formula & space group & system & functional & result & observed \\
\hline
TaTiC & R3m & (11-20) surface, slab thickness = 6.2 Å & DFT-PBEsol & WF 3.42 eV & - \\
α-elemental magnesium & - & under biaxial strain of +1.5% in the (0001) plane & DFT-PBE & V/N 23.4 Å^3/atom & unstrained Mg (P63/mmc): volume 23.79 Å³/atom (diffraction) \\
Ba2HOI & Cmme & - & r²SCAN+rVV10 & max. Brillouin FOM (n⁷p²/ρv) 434.9 10⁻⁹ m² s/kg; orientation-averaged dn/dp 29.39 10⁻³ per GPa; largest stress-optical coefficient 13.08 per TPa; highest AO figure of merit for longitudinal acoustic waves 34.9 10⁻¹⁵ s³/kg & - \\
NbRuN2 & P-6m2 & cell parameters taken from TaNbN2 & DFT-PBE & DOS within ~0.2 eV of EF 0.926 states/eV per atom; mean Fermi velocity ⟨vF⟩ 2.612 10⁵ m/s & - \\
Ag3KS2 & C2/m & - & DFT-HSE06 & calculated lowest direct bandgap 1.18 eV & - \\
PdOs8W & Amm2 & - & DFT-r2SCAN & bulk modulus B0 391 GPa & - \\
barium copper tin selenide & Ama2 & - & DFT-HSE06 & calculated VBM–CBM gap 1.54 eV & optical gap 1.72 eV (roughly, at an unstated temperature) \\
cotunnite-type calcium dihydride & - & - & DFT-r2SCAN & calculated density 1.98 g/cm3; decomposition energy ΔEd (compound minus competing phases) -350 meV atom⁻¹; cohesive energy 2.92 eV atom⁻¹ & density 1.9 g/cm³ (orthorhombic, calculated from unit cell), cohesive energy 2.75 eV per atom \\
Cu3LiS2 & P-4m2 & - & DFT-HSE06 & net spin moment 0.00 μB per atom & - \\
PdLaSi2P & I4mm & - & DFT-r2SCAN & V/N 18.2 Å^3/atom & - \\
Co2Y & P6/mmm & - & DFT-r2SCAN & site magnetic moment (max.) 1.65 μ_B; magnetization 0.00 T; abs((N_↑ − N_↓)/(N_↑ + N_↓)) at EF 0.0 %; energy advantage of parallel spin alignment over the best alternative arrangement -54.8 meV per magnetic atom & Co2Y (amorphous): saturation moment per atom 1.07 μB (per Co atom, extrapolated to 0 K) \\
LuLiGeO4 & P2/c & - & DFT-r2SCAN & net spin moment 0.00 μB per atom & - \\
barium fluoride iodide & Pnma & - & DFT-r2SCAN & εs 7.9 & BaIF (P4/nmm): static permittivity 8.8 \\
WCsO2F3 & Imma & - & DFT-r2SCAN & ε_inf 2.43; min ω_opt(Γ) -41 cm-1; highest Γ-point phonon frequency including LO–TO splitting 1023 cm-1 & - \\
V2O3F & C2/m & - & r²SCAN+U & net spin moment 0.50 μB per atom & - \\
Li5Ge2 & R-3m & - & DFT-r2SCAN & V/N 14.8 Å^3/atom & - \\